Computed values

ScCr2Ga4 [I4/mmm, #139] by r2SCAN → G 61.8 GPa, E 151 GPa, transverse contraction ratio 0.22, D_calc 6.42 g/cm^3, bulk modulus 89.1 GPa, universal anisotropy index A^U 0.22
Hf3TiN4 [R-3m, #166] by PBEsol → G 176 GPa, E 437 GPa
Bi2MnScO6 [P-1, #2] by r2SCAN → G 67 GPa, E 177 GPa
Zr6CoPd2 [P-62m, #189] by r2SCAN → G 29.8 GPa, E 82.7 GPa, transverse contraction ratio 0.39, D_calc 7.72 g/cm^3, bulk modulus 121 GPa, universal anisotropy index A^U 0.27
AgCr(SO4)2 [C2/m] by r2SCAN → G 28 GPa, E 71 GPa
Cu5Zn4Al [R-3m, #166] by r2SCAN → G 46 GPa, E 123 GPa
Au3HfTe4 [P-43m] by r2SCAN → G 14 GPa, E 36 GPa
Ca12MgAg5 [Immm, #71] by r2SCAN → G 12.1 GPa, E 31.6 GPa, transverse contraction ratio 0.30, D_calc 3.00 g/cm^3, bulk modulus 26.9 GPa, universal anisotropy index A^U 0.13
V12Cr [R-3m] by r2SCAN → G 53.7 GPa, E 145 GPa, transverse contraction ratio 0.35, D_calc 6.20 g/cm^3, bulk modulus 158 GPa, universal anisotropy index A^U 0.19
Sc2Ni3 [Cmce, #64] by r2SCAN → G 36.6 GPa, E 100 GPa, transverse contraction ratio 0.37, D_calc 5.91 g/cm^3, bulk modulus 129 GPa, universal anisotropy index A^U 1.0
AgZnVO4 [I-4, #82] by r2SCAN → G 14.8 GPa, E 41.1 GPa, transverse contraction ratio 0.39, D_calc 4.48 g/cm^3, bulk modulus 63.4 GPa, universal anisotropy index A^U 0.30
Sc13Zr3 [Amm2, #38] by r2SCAN → G 39.0 GPa, E 96.9 GPa, transverse contraction ratio 0.24, D_calc 3.62 g/cm^3, bulk modulus 62.3 GPa, universal anisotropy index A^U 0.02
BaLa2FeS5 [I4/mcm] by r2SCAN → G 35.8 GPa, E 90.1 GPa, transverse contraction ratio 0.26, D_calc 4.83 g/cm^3, bulk modulus 62.1 GPa, universal anisotropy index A^U 0.03
Ru6ZnAl5 [Immm] by r2SCAN → G 113 GPa, E 289 GPa, transverse contraction ratio 0.28, D_calc 8.41 g/cm^3, bulk modulus 219 GPa, universal anisotropy index A^U 0.38
Rh5Ga3 [Cmmm, #65] by r2SCAN → G 75.1 GPa, E 202 GPa, transverse contraction ratio 0.35, D_calc 10.9 g/cm^3, bulk modulus 219 GPa, universal anisotropy index A^U 2.2
ZrTa6Sn6 [P6/mmm] by r2SCAN → G 87.2 GPa, E 213 GPa, transverse contraction ratio 0.22, D_calc 11.6 g/cm^3, bulk modulus 127 GPa, universal anisotropy index A^U 0.11
Rh2AuGa2 [P4/mbm, #127] by r2SCAN → G 47.1 GPa, E 130 GPa, transverse contraction ratio 0.38, D_calc 12.2 g/cm^3, bulk modulus 182 GPa, universal anisotropy index A^U 0.84
LaPrMn4Si4 [P4/mmm] by r2SCAN → G 69 GPa, E 164 GPa
MnTiVSe4 [Cm] by r2SCAN → G 36.5 GPa, E 91.2 GPa, transverse contraction ratio 0.25, D_calc 5.47 g/cm^3, bulk modulus 60.1 GPa, universal anisotropy index A^U 0.23
MnCoRhSb [F-43m, #216] by r2SCAN → G 70.7 GPa, E 187 GPa, transverse contraction ratio 0.32, D_calc 9.58 g/cm^3, bulk modulus 173 GPa, universal anisotropy index A^U 0.60
columbite-type NiV2O6 [Pbcn] by r2SCAN+U → G 75.0 GPa, E 196 GPa, transverse contraction ratio 0.31, D_calc 4.81 g/cm^3, bulk modulus 168 GPa, universal anisotropy index A^U 0.46
Bi2NiO6 [P321, #150] by r2SCAN+rVV10 → G 54 GPa, E 144 GPa
TaZnGaAl [I-4m2, #119] by r2SCAN → G 92.5 GPa, E 227 GPa, transverse contraction ratio 0.23, D_calc 9.26 g/cm^3, bulk modulus 138 GPa, universal anisotropy index A^U 0.70
Ge2SbTe4 [C2/m, #12] by r2SCAN+rVV10 → G 17.0 GPa, E 44.8 GPa, transverse contraction ratio 0.31, D_calc 6.12 g/cm^3, bulk modulus 39.7 GPa, universal anisotropy index A^U 0.64 [experimental value: Ge2SbTe4 (NaCl type, metastable, Fm-3m): density 6.23 g/cm³ (film, X-ray reflectometry)]
Sm2Pd2In [P4/mbm, #127] by r2SCAN → G 32.2 GPa, E 86.1 GPa, transverse contraction ratio 0.34, D_calc 9.12 g/cm^3, bulk modulus 87.9 GPa, universal anisotropy index A^U 0.52
Y4GeBi2 [I-42d, #122] by r2SCAN+rVV10 → G 34.3 GPa, E 87.7 GPa, transverse contraction ratio 0.28, D_calc 7.24 g/cm^3, bulk modulus 65.7 GPa, universal anisotropy index A^U 0.51
KCd6ScTe8 [P-3m1] by r2SCAN+rVV10 → G 14 GPa, E 37 GPa
Sc3SiTe2 [P-3m1, #164] by r2SCAN → G 43 GPa, E 106 GPa
Ti5Si2C3 [R-3m] by r2SCAN → G 142 GPa, E 339 GPa
BiVO3 [P2_1/c, #14] by r2SCAN+U → G 71.9 GPa, E 190 GPa, transverse contraction ratio 0.32, D_calc 8.51 g/cm^3, bulk modulus 179 GPa, universal anisotropy index A^U 0.16 [experimental value: BiVO3 (Pm-3m): bulk modulus 165 GPa (synchrotron powder XRD on decompression in a diamond anvil cell)]
Zr6Co16Si7 [Fm-3m] by r2SCAN → G 119 GPa, E 297 GPa, transverse contraction ratio 0.25, D_calc 7.61 g/cm^3, bulk modulus 194 GPa, universal anisotropy index A^U 0.04
V4Mo3Ru [P4/mmm, #123] by r2SCAN → G 101 GPa, E 266 GPa, transverse contraction ratio 0.32, D_calc 8.77 g/cm^3, bulk modulus 249 GPa, universal anisotropy index A^U 0.57